r2SCAN+D3(BJ) run on monoclinic PtHfS3Se in Pm, 2D form, 1-layer slab finished: cleavage energy = 0.37 J/m^2
r2SCAN meta-GGA run on hexagonal Sn2InCo3 in P6/mmm finished: nearest-neighbour Co–Sn distance = 2.61 angstrom, nearest-neighbour Co–In distance = 2.65 angstrom
rMGGAC run on BeHgZnS3 in Imm2, -1.5% biaxial strain in the (100) plane finished: theoretical minimum vertical band gap = 2.304 eV
r2SCAN meta-GGA run on monoclinic Ir2O2F3 in C2/c finished: d ln μ/d ln V of the magnetic moment μ = 0.93, K = 143 GPa
r2SCAN+rVV10 run on SiO2(100) (P41212)/RbSmO2(10-14) finished: smallest cross-interface atomic separation = 1.58 angstrom, interface dipole Δ = 3.54 eV
r2SCAN+rVV10 run on trigonal SnScRbBr6 in P312 finished: elastic stiffness constant C11 = 28.7 GPa, elastic stiffness constant C12 = 23.0 GPa, elastic stiffness constant C13 = 11.3 GPa, elastic stiffness constant C33 = 11.3 GPa, elastic stiffness constant C44 = 7.4 GPa, elastic stiffness constant C15 = 3.2 GPa
r2SCAN+U run on Na3Co2SbO6 in C2/m, at 600 K finished: cubic-to-harmonic force ratio in percent at classical thermal displacements = 24, percentage contribution of four-phonon processes to the scattering of heat-carrying phonons = 12, percent of lattice heat conduction due to interband phonon tunneling = 15
DFT (PBEsol) run on orthorhombic Ca3GeO in Imma finished: atomic volume = 20.4 Å^3/atom; vs experiment: Ca3GeO (Pm-3m): volume 21.14 Å³/atom (diffraction)
r2SCAN meta-GGA run on GdS in Fm-3m finished: electronic density of states at the Fermi level N(E_F) = 0.45 per eV per atom
r2SCAN meta-GGA run on tetragonal ScYLa14 in P4/mmm finished: K_0 = 25 GPa
r2SCAN with HSE06 band edges run on antiperovskite Na3OCl, O_Cl center finished: zero-phonon transition energy for electron capture by the q = 0 defect = 2.18 eV, relaxation energy for electron capture in charge state 0 = 1.35 eV, mean energy of the phonons coupled to electron capture by a center of charge 0 = 33 meV, Huang–Rhys factor (lower bound) for electron capture in the 0 charge state = 40.6, classical electron capture barrier for charge state 0 = 0.13 eV, peak photon energy emitted if electron capture by the 0 charge state is radiative = 0.83 eV
r2SCAN+rVV10 with HSE06 band edges run on Ca2Sb2S5 in P21/c, Ca on Sb's site, site 4e at 0.38 0.66 0.95, in the growth that favours it most (remark: further charges may be stable) finished: energy of formation for net charge +1 with the electron chemical potential at the VBM = 0.98 eV, energy of formation for net charge -1 with the electron chemical potential at the VBM = 1.69 eV
r2SCAN meta-GGA run on Sc3MgHf in P21/m finished: ρλ along the worst axis = 99.4 ×10⁻¹⁶ Ω m²
PET-MAD-S 1.6 (machine-learned potential) run on Hf4Zr4Mo3WIr4 in P-43m, +3% biaxial strain in the (001) plane, other dimensions held finished: E_strain = 36.86 meV atom⁻¹, average of the two in-plane principal stresses (tension taken as positive) = 10.51 GPa
HSE06 hybrid DFT run on triclinic C8H8N2O2 in P-1 finished: theoretical energy band gap = 3.94 eV
r2SCAN+rVV10 run on amorphous ZrTaSiOx (Zr:Ta:Si = 85:9:6) (remark: a learned potential made the glass) finished: mean Z*_O = -2.53 e, mean Z*_Si = 3.66 e, mean Z*_Ta = 6.01 e, mean Z*_Zr = 5.22 e
r2SCAN+rVV10 with HSE06 band edges run on film of BaPdS2(110) on WS2(0001) finished: ΔE_v (BaPdS2 relative to WS2) = 0.56 eV, ΔE_c (BaPdS2 relative to WS2) = 0.26 eV
r2SCAN meta-GGA run on rhombohedral ZnRu3La2 in R-3m finished: elastic stiffness constant C11 = 170 GPa, elastic stiffness constant C12 = 136 GPa, elastic stiffness constant C13 = 82.7 GPa, elastic stiffness constant C33 = 167 GPa, elastic stiffness constant C44 = 15.8 GPa, elastic stiffness constant C14 = 5.0 GPa
r2SCAN meta-GGA run on monoclinic VUCsO6 in P21/c finished: Pugh's ratio B/G = 1.87, v_l = 3.55 km/s, transverse speed of sound = 1.98 km/s, average sound velocity = 2.21 km/s, Debye characteristic temperature = 252 K, glass limit of κ_lat = 0.62 W/m-K
r2SCAN+rVV10 run on cubic HfO2(111)/Pr2O2Te(101) finished: work of separation = 0.46 J/m^2, smallest cross-interface atomic separation = 2.67 angstrom, interface dipole Δ = 0.18 eV
r2SCAN+rVV10 run on Cs2ZnTe2 in Ibam finished: ΔE(VB1–VB2) = 0.01 eV
r2SCAN meta-GGA run on monoclinic CdCu2SiSe2S2 in C2 finished: V_zz at the Si nucleus = -0.37 ×10²¹ V/m², electric field gradient asymmetry η at the silicon nucleus = 0.14, V_zz at the Se nucleus = 22.5 ×10²¹ V/m², electric field gradient asymmetry η at the selenium nucleus = 0.25, V_zz at the S nucleus = 9.34 ×10²¹ V/m², electric field gradient asymmetry η at the sulfur nucleus = 0.28
r2SCAN meta-GGA run on cubic PbPd6Li (111) in Fm-3m finished: surface energy γ = 1.13 J/m^2
r2SCAN meta-GGA run on cubic ZnRh7 in Fm-3m finished: wavelength of the reflectance dip = 390 nm, reflectance at the local minimum of the reflection spectrum = 67 %